When Ge3Mo5 (I4/mcm, no. 140) is calculated with PET-OMAD-S (machine-learned potential), the volume is 15 Å³ per atom.
We ran r²SCAN+U on Ba5Co4Gd8O21 (I4/m, no. 87) and found that its volume is 15 Å³ per atom. In experiments on it, the volume is 14.65 Å³/atom (298 K, diffraction).
We ran r²SCAN+rVV10 on S2Se8Sn3V2 (P3m1, no. 156) and found that its volume is 24 Å³ per atom.
We ran r²SCAN on CaFe4Al8 (I4/mmm) and found that its volume is 15 Å³ per atom.
We ran r²SCAN on BaCa2O5Rh (Immm, no. 71) and found that its volume is 14 Å³ per atom.
When CaO2PbS2Zn2 (P3m1, no. 156) is calculated with r²SCAN+rVV10, the volume is 18 Å³ per atom.
We ran HSE on BTb2 (R-3m, no. 166) and found that its volume is 25 Å³ per atom.
We ran rVV10 on AlAsBiP (Cc, no. 9) and found that its volume is 26 Å³ per atom.
When monoclinic wolframite-type CuO4W (biaxially strained by +3% in the (010) plane) is calculated with HSE (remark: not the ground state), the volume is 11 Å³ per atom. In the lab, unstrained CuO4W (P-1) shows a volume of 11.10 Å³/atom (diffraction).
When CsKCeBr6 (P-31c) is calculated with r²SCAN+rVV10, the volume is 43 Å³ per atom.
When D022 Pd3Ta (I4/mmm, no. 139) (biaxially strained by -1.5% in the (001) plane) is calculated with EAM (force field) (remark: doubtful: it relaxed to a cell whose proportions differ from the given one's by over 8%), the volume is 16 Å³ per atom. When unstrained Pd3Ta (I4/mmm) is measured, the volume is 15.01 Å³/atom (diffraction).
When ordered Cs1.5Rb0.5Te (P-4m2, no. 115) (biaxially strained by -1.5% in the (001) plane) is calculated with r²SCAN, the volume is 57 Å³ per atom.
We ran r²SCAN on CaCuNiTe3 (P3m1) and found that its volume is 26 Å³ per atom.
When K2NaS2SbSe2 (Fmm2, no. 42) is calculated with r²SCAN+rVV10, the volume is 28 Å³ per atom.
We ran r²SCAN on CSc2 (Pnnm, no. 58) and found that its volume is 17 Å³ per atom.
When O4RbScSi (I-4, no. 82) is calculated with r²SCAN, the volume is 19 Å³ per atom.
When BaP3 (P21/c, no. 14) is calculated with r²SCAN+rVV10, the volume is 25 Å³ per atom.
When F6NO2Ru (Cmmm, no. 65) (at p = 4.5 GPa) is calculated with HSE06+D3(BJ), the volume is 12 Å³ per atom.
When Au2Sb (Cmcm, no. 63) is calculated with r²SCAN, the volume is 22 Å³ per atom.
When GaHfV (P4/nmm, no. 129) is calculated with PET-OMat-S (machine-learned potential), the volume is 17 Å³ per atom.
We ran HSE on wurtzite-stannite Ag2GeHgS4 and found that its volume is 23 Å³ per atom.
When Ag2CdSe4 (I41/a, no. 88) (at p = 2 GPa) is calculated with HSE (remark: doubtful: the cell's symmetry or starting geometry may have kept it from a lower structure), the volume is 22 Å³ per atom.
When Ga7La24O48Ti (Cm, no. 8) is calculated with r²SCANh, the volume is 16 Å³ per atom.
When GaRhSr2 (R3m, no. 160) is calculated with vdW-DF-cx, the volume is 31 Å³ per atom.